Simulation summary

At the G₀W₀@r2SCAN level, ilmenite-type calcium stannate shows a quasi-particle gap from single-shot GW of 5.47 eV. Measurements on it find a band gap of 4.4 eV (powder, optical absorption).
According to G₀W₀@r2SCAN, Ge7SiO16 (Cmmm) has a quasi-particle gap from single-shot GW of 4.88 eV.